monoclinic ordered W0.5Mo0.5O3 (P21/c)
functional: HSE
theoretical band gap: 2.64 eV

rhombohedral TiSc2CaO6 (R3)
functional: r²SCAN
electron mass (in the ab plane): 9.8 m_e
electron mass (along c): 13 m_e

monoclinic Re2Ac3O10 (C2/m)
functional: HSE
theoretical band gap: 1.25 eV

tetragonal MgCa3S4 (P4/mmm)
functional: r²SCAN
formation energy: -2.22 eV/atom

orthorhombic VBiO4, vacancy on the vanadium sublattice, in the growth that favours it most
functional: r2SCAN with HSE06 band edges
remark: further charges may be stable
formation energy with Fermi level at valence band top (charge +3): 0.96 eV
formation energy with Fermi level at valence band top (charge +2): 1.64 eV
formation energy with Fermi level at valence band top (charge +1): 3.17 eV
formation energy with Fermi level at valence band top (charge 0): 4.89 eV
formation energy with Fermi level at valence band top (charge -1): 6.51 eV
formation energy with Fermi level at valence band top (charge -2): 8.65 eV

Ir(111) on B-terminated ReB2(0001)
functional: r2SCAN+rVV10
work of separation: 4.12 J/m²
work of adhesion (at most twice the metal's surface energy): 4.12 J/m²
contact angle: 65 degrees
spacing: 1.36 Å

Ba2ZnMoO6 (Fm-3m), (111) surface, ending in half a plane of Zn over BaO3, from the bulk band edges
functional: r²SCAN
surface ionization energy: 4.79 eV

ScHfRh (P4/nmm)
functional: r²SCAN
plasma frequency: 3.62 eV
rms Fermi velocity: 4.02 ×10⁵ m/s
resistivity times mean free path: 16.1 ×10⁻¹⁶ Ω m²
lowest plasma frequency: 2.72 eV
highest plasma frequency: 3.99 eV
resistivity times mean free path along best axis: 13.3 ×10⁻¹⁶ Ω m²

trigonal V2PdBaO8 (P-3)
functional: r²SCAN
rms displacement along one axis at 0 K (Ba): 0.042 Å
rms displacement along one axis at 0 K (Pd): 0.031 Å
rms displacement along one axis at 0 K (V): 0.039 Å
rms displacement along one axis at 0 K (O): 0.062 Å

tetragonal Ru2YP2 (I4/mmm)
functional: r²SCAN
plasma frequency: 4.31 eV
rms Fermi velocity: 5.35 ×10⁵ m/s
resistivity times mean free path: 15.9 ×10⁻¹⁶ Ω m²
lowest plasma frequency: 3.69 eV
highest plasma frequency: 5.34 eV
resistivity times mean free path along best axis: 11.2 ×10⁻¹⁶ Ω m²

monoclinic BaSi7N10 (Pc), Pr atom occupying a Ba lattice site
functional: HSE
remark: 4f levels left out
transition level above valence band (-2/-3): 4.69 eV
transition level below conduction band (-2/-3): 0.58 eV

orthorhombic AlAu3La2 (Fmmm)
functional: r²SCAN
unscreened plasma energy of free electrons: 3.84 eV
lowest plasmon: 11.91 eV
plasmonic quality −ε1/ε2 at 633 nm: 0.70
sunlight absorbed by an opaque piece: 36 %
daylight through a 10 nm film: 39 %
width of hyperbolic range: 0.00 eV

In5Ga6Sn (C2/m)
functional: r²SCAN
width of hyperbolic range: 0.00 eV
mean interband ε2 from 800 to 2500 nm: 60

monoclinic Sb2O3 (P21/c), -1.2% biaxial strain in the (010) plane
functional: HSE06+D3(BJ)
theoretical smallest direct gap: 3.542 eV
energy relative to the unstrained cell: 1.500 meV/atom
mean in-plane stress, positive in tension: -1.221 GPa
experiment: Sb2O3 (Pccn): optical gap 3.32 eV (taking the transition as direct, at an unstated temperature, by diffuse reflectance, on a powder)

Fe5Pt6Cu (Cmmm)
functional: r²SCAN
states at the Fermi level per eV per atom of its element (Fe 3d): 0.58
states at the Fermi level per eV per atom of its element (Pt 5d): 0.20
states at the Fermi level per eV per atom of its element (Cu 3d): 0.16

Ca2AuZnSn2 (P-6m2)
functional: r²SCAN
nearest neighbours (Au–Sn): 2.68 Å
nearest neighbours (Zn–Sn): 2.68 Å
nearest neighbours (Ca–Au): 3.31 Å